PBEsol with the coupling to phonons predicts that ε-zirconium dihydride has a linear specific heat coefficient of 1.47 mJ/(mol K²). PBE predicts that ScYGaN₃ in P3m1, trigonal (constrained to the ScInGaN₃ lattice) has a calculated direct gap E_g,dir of 1.679 eV. r2SCAN+rVV10 gives HgAl₂Te₄ in C2/m, monoclinic an E_exf per unit area of 20.2 meV/Å^2. r2SCAN+rVV10 gives MgPtTe in F-43m, cubic an average volume per atom of 21.2 Å³ per atom. r2SCAN+U predicts that YbNiO₃ perovskite in P2₁/c, monoclinic has a maximum atomic magnetic moment μ_max of 1.45 μB, a volume magnetization μ_0M of 0.00 T and an energy gain of the FM state over the most stable alternative spin configuration of -7 meV per magnetic atom. r2SCAN predicts that the (001) calcium magnesium silicide surface in Pnma, orthorhombic has a surface energy σ of 0.94 J m-2. r2SCAN+rVV10 gives Y₃IrI₃ in P2₁/m, monoclinic a ΔH_f of -1.31 eV per atom. HSE06 gives potassium thiocyanate in Ima2, orthorhombic a calculated bandgap of 5.41 eV. r2SCAN+rVV10 predicts that PtSe₂Br₆ in P-1, triclinic has an average volume per atom of 29.2 Å³ per atom. r2SCAN, of the electrons alone, at long wavelengths predicts that KNaTeO₄ in Pmc2₁, orthorhombic has a n of 1.703 and an optical birefringence of 0.243. r2SCAN predicts that Al₄B₆O₁₅ in R3, rhombohedral has a magnetic moment per atom of 0.00 Bohr magnetons per atom. PBEsol predicts that the (010) W₃GeSi₅ surface in Fmm2, orthorhombic (20.5 Å thick layer) has an electronic density of states near the Fermi level (within about 0.2 eV) of 0.368 states/eV per atom. PBEsol predicts that half-Heusler LuNiSb has an average volume per atom of 19.7 Å³ per atom. Experiment gives LuNiSb (F-43m) a volume of 20.04 Å³/atom (diffraction). r2SCAN gives La4SbTe7 in P-4m2 a G-modulus of 30 GPa and a Young's modulus of elasticity of 76 GPa. r2SCAN gives ordered Mg₁.₅Hg₀.₅Rh in P4/mmm, tetragonal a theoretical density of 8.11 g/cm3, an energy above the convex hull of competing phases of 6 meV atom⁻¹ and a DOS(E_F) of 0.32 per eV per atom. r2SCAN predicts that LaRu₂As₂ in I4/mmm, tetragonal has a theoretical density of 8.55 g/cm3, an energy above the convex hull of competing phases of 8 meV atom⁻¹, a cohesive energy of 5.32 eV per atom and a DOS(E_F) of 0.47 per eV per atom. a calculation of effective masses (r2SCAN on HSE06's structure, without spin-orbit coupling) gives YCuW₂O₈ in P2/c, monoclinic a depth of the highest opposite-spin valence state below the valence band maximum of 0.00 eV. r2SCAN+rVV10 with independent particles and HSE06's gap, where absorption reaches 1 per μm predicts that BaCu2O2 in I41/amd has a photon energy at which the absorption coefficient reaches 1 μm⁻¹ of 2.77 eV. r2SCAN, averaged at 300 K predicts that Li2Hg2AlP3 in Imm2 has an average hole effective mass of 0.29 m_0. LDA predicts that NbMo₂ in P-3m1, trigonal has an electronic density of states near the Fermi level (within about 0.2 eV) of 0.534 states/eV per atom and an avg. Fermi velocity v_F of 7.744 10⁵ m/s. PBE+D3(BJ) gives a sheet of GeAsSe in Pnna (1 layer) a cleavage energy of 0.36 J m-2. r2SCAN gives RbSr₃SbO₆ in R-3c, rhombohedral a high-frequency dielectric constant of 3.47, a lowest zone-centre optical mode frequency of 41 cm⁻¹ and a highest Γ-point phonon frequency including LO–TO splitting of 587 cm⁻¹. r2SCAN+U predicts that MnSO4 in Pmn21 has an average volume per atom of 11.6 Å³ per atom. Experiment gives MnSO4 (Cmcm) a volume of 12.09 Å³/atom (diffraction). r2SCAN+rVV10 predicts that Tl₂FeGaO₄ in I-4, tetragonal has a theoretical density of 7.76 g/cm3 and a cohesive energy of 4.43 eV per atom. r2SCAN predicts that Na₈ZrO₆ in R-3, rhombohedral has an average volume per atom of 12.8 Å³ per atom. LDA gives rock-salt LaSe in Fm-3m an average volume per atom of 26.7 Å³ per atom. As measured, it has a volume of 27.82 Å³/atom (diffraction). r2SCAN gives NaSbN₂ in R-3m, rhombohedral a theoretical density of 5.75 g/cm3, an energy above the convex hull of competing phases of 247 meV atom⁻¹ and a cohesive energy of 3.29 eV per atom. PBE predicts that Si₂O₃F₂ in Fdd2, orthorhombic has a theoretical density of 1.97 g/cm3, an energy above the convex hull of competing phases of -1 meV atom⁻¹ and a cohesive energy of 5.89 eV per atom. r2SCAN+rVV10 gives P4S6 in P21/m a ΔH_f of -0.20 eV per atom. In the lab, P2S3 (phase not stated) shows a formation enthalpy of -19.2 kcal/mol (relative to white phosphorus). PET-OMAD-S (machine-learned potential) gives gallium antimonide (P = 3 GPa) an isotropic aggregate V_P of 4.063 km/s, a transverse acoustic velocity v_T in polycrystalline form of 2.107 km/s and a Debye temperature from elastic constants of 234.1 K. Measurements on GaSb (F-43m) at ambient pressure find a longitudinal speed of sound of 4.3 km/s, a transverse speed of sound of 2.52 km/s and a Debye temperature of 265 K. r2SCAN+rVV10 gives yttrium dibromide in I4/mmm, tetragonal a ΔH_f of -1.81 eV per atom. r2SCAN predicts that ordered Mg₀.₂₅Zn₀.₇₅Se in I-42m, tetragonal (remark: doubtful: it includes the strain energy of another functional's geometry) has a ΔH_f of -1.00 eV per atom.